At the BEEF-vdW level, Ir3B2 (010) in Fdd2, #43 (film thickness 12.0 Å) shows a calculated band gap of 0.00 eV. According to HSE06, Ga2ScLa in P4/mmm, #123 (ε_[001] = -1%, uniaxial) has a calculated band gap of 0.00 eV. At the r2SCAN level, CuIrRuSi in F-43m, #216 shows a calculated band gap of 0.00 eV. At the an optimally tuned hybrid with spin-orbit coupling level, Cu2Lu3LiS6 in P31m, #157 shows a calculated band gap of 3.28 eV. At the HSE06 level, SnGaRb in P63/mmc, #194 shows a calculated band gap of 0.42 eV. According to GW (G₀W₀@r²SCAN), NdRbTe2 in R-3m, #166 (remark: 4f levels left out) has a calculated band gap of 2.61 eV. At the MS0 level, LuOH in R-3m, #166 shows a calculated band gap of 3.26 eV. According to HSE06, MnFeBr6 in C2/c has a calculated band gap of 1.25 eV. At the HSE06 level, PbPdPu in P63/mmc, #194 shows a calculated band gap of 0.00 eV. According to HSE06, YPd2ZnGa2 in P-3m1 has a calculated band gap of 0.00 eV. At the r2SCAN level, NbBiSrBaO6 in P222, #16 shows a calculated band gap of 2.65 eV. According to HSE06, Lu4CO3 in Pm-3m, #221 has a calculated band gap of 0.00 eV. According to HSE06, Tl2Ta3O9TeF3 in P213, #198 has a calculated band gap of 5.56 eV. At the HSE06 level, PdRb2Br4 in P4/mmm, #123 shows a calculated band gap of 2.67 eV. According to r2SCAN, MnNi4Sb in C2/m has a calculated band gap of 0.00 eV. At the r2SCAN level, ordered GaSb0.5P0.5 in I-42d, #122 shows a calculated band gap of 1.23 eV. At the DD-PBE0 level, Pb3Sb2O8 in C2/m, #12 (biaxial ε_∥ = +3%, (001) plane) shows a calculated band gap of 3.11 eV. According to HSE06, PaLiCsS3 in Cmcm, #63 has a calculated band gap of 2.31 eV. At the r2SCAN level, NbLa3O7 in Cmcm, #63 shows a calculated band gap of 3.34 eV. When NbLa3O7 (phase not stated) is measured, the band gap is 3.9 eV (powder). According to r2SCAN, RuMoW in P4/nmm, #129 (in the NbMoRu lattice) has a calculated band gap of 0.00 eV. At the rev-vdW-DF2 level, Mo3TaS8 in Imm2, #44 (in the TaMo3Se8 lattice) shows a calculated band gap of 0.00 eV. At the HSE06 level, CsPaCl14 in P1 shows a calculated band gap of 2.64 eV. At the HSE06 level, Rh3Te2 in Cmcm, #63 shows a calculated band gap of 0.00 eV. According to PBEsol, InRhRuHf in F-43m, #216 has a calculated band gap of 0.00 eV. At the rev-vdW-DF2 level, HgC12F23 in P-1, #2 shows a calculated band gap of 3.91 eV. According to LDA, Co2C in Pnnm, #58 (ε_[001] = -1.6%, uniaxial) has a calculated band gap of 0.00 eV. According to HSE06, TiFe2O4 in P21, #4 has a calculated band gap of 2.27 eV. Measurements on TiFe2O4 (Fd-3m) find a band gap of 2.12 eV. According to HSE06, Y2ScP in R-3m, #166 has a calculated band gap of 0.00 eV. At the HSE06 level, In2BAs2Sb in Imm2, #44 shows a calculated band gap of 0.72 eV. According to LDA, NbLiO3 in P4mm, #99 has a calculated band gap of 1.93 eV. Experimentally, NbLiO3 (R3c) has a band gap of 4.09 eV (UV absorption edge). According to r2SCAN, DyNi4Au in F-43m (remark: 4f levels left out) has a calculated band gap of 0.00 eV. At the HSE06 level, a substitutionally disordered alloy of CaV1.25Al0.75O4 in Pnma, #62 shows a calculated band gap of 2.83 eV.